r²SCAN+U predicts that MnF2 in Pa-3 has a vibrational Helmholtz free energy at 50 K of 45 meV atom⁻¹, a vibrational Helmholtz free energy at 100 K of 42 meV atom⁻¹, a vibrational Helmholtz free energy at 200 K of 29 meV atom⁻¹, a vibrational Helmholtz free energy at 298 K of 7 meV atom⁻¹, a vibrational Helmholtz free energy at 600 K of -102 meV atom⁻¹ and a vibrational Helmholtz free energy at 1000 K of -305 meV atom⁻¹.
r²SCAN+U gives h-Fe<sub>3</sub>O<sub>4</sub> in No. 63 a B<sub>0</sub> of 197 GPa. Experiment gives Fe3O4 (magnetite, Fd-3m) a bulk modulus of 180 GPa (single crystal, isothermal, natural crystal, single-crystal X-ray diffraction).
r2SCAN gives Sc5ZrZn4 in P4/mmm an imaginary part of the interband dielectric function at 3 eV of 12 and an imaginary part of the interband dielectric function at 5 eV of 6.0.
r2SCAN gives monoclinic ordered Na<sub>0.5</sub>Li<sub>0.5</sub>GaSi<sub>2</sub>O<sub>6</sub> in No. 5 a Ga 4s electron count per atom (filled states) of 0.5, an occupied Ga 4s band centre relative to the VBM of -6.14 eV, a Ga 4p electron count per atom (filled states) of 0.8, an occupied Ga 4p band centre relative to the VBM of -3.97 eV, a Si 3p electron count per atom (filled states) of 0.9 and an occupied Si 3p band centre relative to the VBM of -4.37 eV.
r²SCAN+U gives monoclinic K<sub>3</sub>Ca<sub>2</sub>UO<sub>6</sub> in No. 12 (at 300 K) a phonon thermal conductivity along the a axis of 4.9 W m⁻¹ K⁻¹, a κ<sub>L</sub>,b of 4.4 W m⁻¹ K⁻¹ and a lattice part of the thermal conductivity along c of 3.9 W m⁻¹ K⁻¹.
r2SCAN gives LaPd5InP2 in P4/mmm a V<sub>zz</sub>(La) of -4.43 ×10²¹ V/m², a lanthanum electric field gradient (EFG) asymmetry parameter of 0.00, a La quadrupolar coupling constant C<sub>Q</sub> (absolute value) of 22.1 MHz, a highest nuclear quadrupole resonance frequency of lanthanum of 4.73 MHz, a V<sub>zz</sub>(In) of 0.47 ×10²¹ V/m² and an indium electric field gradient (EFG) asymmetry parameter of 0.00.
HSE06 gives hexagonal PtPb a formation energy of -0.35 eV/atom. As measured, it has a formation enthalpy of -69.39 kJ/mol (high-temperature direct synthesis calorimetry).
r²SCAN + spin-orbit coupling predicts that CB electrons in tetragonal Y<sub>2</sub>Cu<sub>2</sub>O<sub>2</sub>SeS in No. 99 has a largest ratio of power factor to scattering time at 600 K of 12 ×10¹⁰ W/(m K² s) and a largest ratio of power factor to scattering time at 900 K of 26 ×10¹⁰ W/(m K² s).
r²SCAN with HSE06 band edges predicts that a Sb monovacancy in kyawthuite (BiSbO<sub>4</sub>) has a number of unpaired electrons in the +3 charge state of 0.00, a number of unpaired electrons in the +2 charge state of 1, a number of unpaired electrons in the +1 charge state of 0.00, a number of unpaired electrons in the -1 charge state of 0.00, a number of unpaired electrons in the -2 charge state of 1 and a number of unpaired electrons in the -3 charge state of 0.00.
r2SCAN gives the Heusler Ru<sub>2</sub>VGa(100) surface (outermost layer 2 Ru, subsurface VGa) a work function φ of 4.07 eV.
r²SCAN+rVV10 gives cubic KMgF<sub>3</sub>(100) on a tetragonal BiOBr(001) substrate an interfacial work of separation of 0.321 J/m², a shortest nearest-neighbour distance across the interface of 2.94 Å and an interfacial dipole of 0.516 eV.
LDA gives HfTiS4 in P-3m1 (1 + 1 superlattice) (remark: doubtful: the gap is so narrow that the bands may be inverted) an electron effective mass m* of 0.71 m0.
r²SCAN with HSE06 band edges predicts that Li at an interstitial site in rhombohedral InF<sub>3</sub> in No. 167 (in the growth that favours it most) (remark: further charges may be stable) has a formation energy at the VBM for charge state +1 of -5.32 eV.
r2SCAN predicts that tetragonal BaCo<sub>2</sub>P<sub>2</sub> in No. 139 has a nearest-neighbour bond length d(Co–P) of 2.20 Å and a nearest-neighbour bond length d(Ba–P) of 3.35 Å.
r2SCAN gives rhombohedral Sr<sub>2</sub>LaSbO<sub>6</sub> in No. 148 a maximum phonon frequency of 712 cm-1, a first moment of the normalized phonon density of states of 291 cm-1, a Debye temperature from the mean phonon frequency of 558 K, a width of the largest phonon bandgap of 72 cm-1, a vibrational energy at 0 K of 54.1 meV atom⁻¹ and a specific isochoric heat capacity c<sub>v</sub> at T = 298 K of 0.386 J/g·K.
r2SCAN predicts that normal spinel MgIn<sub>2</sub>O<sub>4</sub> has a V<sub>zz</sub>(Mg) of 0.00 ×10²¹ V/m², a V<sub>zz</sub>(In) of -1.55 ×10²¹ V/m², an indium electric field gradient (EFG) asymmetry parameter of 0.00, an In quadrupolar coupling constant C<sub>Q</sub> (absolute value) of 28.9 MHz, a highest nuclear quadrupole resonance frequency of indium of 4.81 MHz and a V<sub>zz</sub>(O) of 0.56 ×10²¹ V/m².
HSE06 + spin-orbit coupling predicts that the GaP<sub>0.375</sub>As<sub>0.625</sub>/Ga<sub>0.375</sub>Al<sub>0.625</sub>As heterojunction (substrate: GaAs(001)) has a CBM of Ga0.375Al0.625As relative to GaP0.375As0.625 of 0.0946 eV, a VBM of GaP0.375As0.625 relative to Ga0.375Al0.625As of 0.255 eV, a calculated energy gap of GaP0.375As0.625 of 1.61 eV and a calculated energy gap of Ga0.375Al0.625As of 1.95 eV.
RPBE gives C54 TiSi<sub>2</sub> a shear modulus of a randomly oriented polycrystal of 108 GPa, an isotropic modulus of elasticity E of 256 GPa, a Poisson's ratio (polycrystalline average) of 0.186, a stiffness matrix element C11 of 298 GPa, a stiffness matrix element C12 of 25.1 GPa and a stiffness matrix element C13 of 80.2 GPa. In the lab, it shows a shear modulus of 115 GPa, a Young's modulus of 255.6 GPa (orthorhombic) and a Poisson's ratio of 0.188 (single crystal, Hill average of Nakamura's measured elastic constants).
r2SCAN predicts that monoclinic Sr<sub>2</sub>MgIn<sub>3</sub> in No. 8 has an In 5s electron count per atom (filled states) of 1.3, an indium 5s band centre (filled states only, Fermi level at zero) of -5.52 eV, an In 5p electron count per atom (filled states) of 2.8 and an indium 5p band centre (filled states only, Fermi level at zero) of -1.86 eV.
HSE06 predicts that trigonal SnCdSe<sub>2</sub> in No. 156 has a calculated direct band gap of 1.185 eV.
r2SCAN predicts that In incorporated on the Al sublattice in rhombohedral Nb<sub>2</sub>Cr<sub>3</sub>Al in No. 166 (1 in 4) has a density of states within about 0.4 eV of the Fermi energy of 0.613 states/eV per atom.
r²SCAN+D3(BJ) predicts that InSbS3 in Cmc21 (on the lattice of InAsS3) (remark: without LO-TO splitting) has a top zone-centre optical mode of 346 cm-1.
r²SCAN+rVV10 shifted to the HSE06 gap predicts that monoclinic ScPuCl<sub>6</sub> in No. 12 has a direct absorption onset at α = 1 μm⁻¹ of 3.83 eV, a calculated offset of the absorption onset above the band gap of 0.28 eV, a direct absorption onset at α = 10 μm⁻¹ of 5.36 eV, an absorption coefficient at 589 nm from direct transitions of 0.00 per μm and a maximum theoretical PV efficiency for a 0.5-micrometer-thick absorber (direct absorption only) of 0.3 %.
r2SCAN gives tetragonal CsPb<sub>2</sub>F<sub>5</sub> in No. 139 (-1.6% uniaxial strain along [100]) an atomic volume of 19.2 Å^3/atom.
r2SCAN predicts that orthorhombic Ca<sub>2</sub>PtP in No. 38 has a V<sub>zz</sub>(P) of -4.01 ×10²¹ V/m² and a phosphorus electric field gradient (EFG) asymmetry parameter of 0.12.
r²SCAN+rVV10 predicts that tetragonal Zr<sub>2</sub>Ni(101) on a tetragonal Bi<sub>2</sub>O<sub>2</sub>Te(101) substrate (remark: this method failed a lab check: work of separation) has an interfacial work of separation of 2.56 J/m².
r2SCAN gives tetragonal Sc<sub>3</sub>CoCu<sub>2</sub> in No. 123 a d ln M/d ln V of 1.62 and a B of 96.7 GPa.
r2SCAN predicts that CaCu3Zn2 in P6/mmm has a mean Ca Bader volume of 13.6 Å3, a mean Cu Bader volume of 16.4 Å3 and a mean Zn Bader volume of 15.3 Å3.
r2SCAN predicts that orthorhombic Mo<sub>2</sub>IrB<sub>2</sub> in No. 71 has a Mo 4d electron count per atom (filled states) of 5.1, a molybdenum 4d band centre (filled states only, Fermi level at zero) of -3.44 eV, an Ir 5d electron count per atom (filled states) of 7.7, an iridium 5d band centre (filled states only, Fermi level at zero) of -4.31 eV, a B 2p electron count per atom (filled states) of 2.5 and a boron 2p band centre (filled states only, Fermi level at zero) of -5.22 eV.
r²SCAN+rVV10 with HSE06 band edges predicts that Fm-3m KI(110) on C2/m As2Te3(001) has a VBM of KI relative to As<sub>2</sub>Te<sub>3</sub> of -1.76 eV and a CBM of KI relative to As<sub>2</sub>Te<sub>3</sub> of 2.29 eV.
r²SCAN+rVV10 predicts that triclinic C<sub>9</sub>H<sub>14</sub>O<sub>3</sub> in No. 2 has an electron effective mass m* of 3.40 m0.
r2SCAN predicts that tetragonal La<sub>2</sub>MgO<sub>2</sub>Se<sub>2</sub> in No. 115 has a B<sub>0</sub> of 68 GPa.